Simulation summary

formula & symmetry & system & method & result & experiment \\
\hline
monoclinic C$_4$H$_{12}$N$_6$ & No. 14 & - & r2SCAN+rVV10 & average volume per atom 7.4 Å3/atom & volume = 7.92 Å³/atom (295 K, diffraction) \\
Cs3KNp2Te6 & C2/m & - & r2SCAN+rVV10 & minimum neptunium–tellurium bond distance d$_{min}$ 3.08 angstrom; minimum potassium–tellurium bond distance d$_{min}$ 3.41 angstrom; minimum cesium–tellurium bond distance d$_{min}$ 3.65 angstrom & - \\
orthorhombic InAu$_4$Ag & No. 65 & - & r2SCAN & orbital-resolved DOS at E$_F$ for Ag 4d (eV⁻¹ per Ag atom) 0.061; orbital-resolved DOS at E$_F$ for Au 5d (eV⁻¹ per Au atom) 0.077; orbital-resolved DOS at E$_F$ for In 5s (eV⁻¹ per In atom) 0.15; orbital-resolved DOS at E$_F$ for In 5p (eV⁻¹ per In atom) 0.40 & - \\
tetragonal SnMgAg$_2$S$_4$ & No. 82 & (112) surface, terminated by half a plane of S, with Ag$_2$MgSn beneath, from the bulk band edges & r2SCAN & conduction band minimum below the vacuum level 5.82 eV & - \\
2D heterostructure In2Se3-tet/ZrS$_3$ & - & - & r2SCAN+rVV10 & binding energy E$_b$ 13.85 meV Å⁻²; vertical distance between the layers 3.44 angstrom; interface dipole (ID) 0.004 eV & - \\
W3S8O & Cmmm & at 6 GPa & GFN1-xTB (tight binding) & average volume per atom 25.0 Å3/atom & - \\
hexagonal Ni$_6$Ge$_2$B & No. 189 & - & r2SCAN & mean imaginary dielectric constant ε₂ due to interband transitions at wavelengths of 800 to 2500 nm 25 & - \\
monoclinic FeK$_3$Rb$_3$Br$_8$ & No. 12 & - & HSE06 & calculated minimum direct band gap 3.85 eV & - \\
tetragonal Sn$_7$InBa$_2$ & No. 115 & - & r2SCAN & Im ε$_{inter}$ at ħω = 0.5 eV 60; Im ε$_{inter}$ at ħω = 0.75 eV 37; Im ε$_{inter}$ at ħω = 1 eV 29; Im ε$_{inter}$ at ħω = 1.25 eV 25; Im ε$_{inter}$ at ħω = 1.5 eV 20; Im ε$_{inter}$ at ħω = 2 eV 21 & - \\
monoclinic Gd$_6$Cs$_2$N$_2$Te$_7$ & No. 12 & - & r2SCAN+rVV10 shifted to the HSE06 gap & n$_b$(589 nm) 2.72; principal refractive index at 589 nm (axis close to the bc-plane normal) 2.79; index of refraction at 589 nm for light polarized 6° from the c-axis 2.89 & - \\
monoclinic Al$_2$CaSiO$_6$ & No. 9 & - & r2SCAN & phonon free energy at 50 K 89 meV atom⁻¹; phonon free energy at 100 K 88 meV atom⁻¹; phonon free energy at 200 K 83 meV atom⁻¹; phonon free energy at 298 K 73 meV atom⁻¹; phonon free energy at 600 K 8 meV atom⁻¹; phonon free energy at 1000 K -130 meV atom⁻¹ & - \\
SrTeSe2 & Pm & interstitial H & DD-RSH-CAM & (+1/0) level relative to the valence band maximum 0.97 eV; (+1/0) level's depth below the conduction band minimum 0.00 eV & - \\
triclinic In$_2$Nb$_{13}$ & No. 2 & - & r2SCAN & single-crystal elastic constant C45 -1.2 GPa; single-crystal elastic constant C46 -3.2 GPa; single-crystal elastic constant C56 -4.7 GPa & - \\
tetragonal NbCu$_2$AgSe$_4$ & No. 111 & Ti substituting for Nb (Ti$_\text{Nb}$), in the growth limit that most favours this defect & r2SCAN+rVV10 with HSE06 band edges & defect formation energy of the 0 charge state for E$_F$ at the valence band edge 0.92 eV; defect formation energy of the -1 charge state for E$_F$ at the valence band edge 1.15 eV & - \\
tetragonal FeCr$_4$V$_5$ & No. 123 & - & r2SCAN & electronic DOS at the Fermi energy 0.71 per eV per atom & - \\
orthorhombic IrNi$_2$Fe & No. 59 & - & r2SCAN & formation energy per atom -0.10 eV/atom & - \\